Computed values

NbSe3 [P21/m]; vdW-DF3-opt2; volume 21 Å³ per atom [experimental value: volume = 21.39 Å³/atom (diffraction)]
AgGaCl3Br [P1], -2% uniaxial strain along [100]; DFT-PBEsol; volume 29 Å³ per atom
AgLaPdPtAl2 [#13], 2 + 2 superlattice; SevenNet-l3i5 (machine-learned potential); volume 20 Å³ per atom
Ge2STe [R3m], at 2 GPa; r²SCAN+rVV10; volume 23 Å³ per atom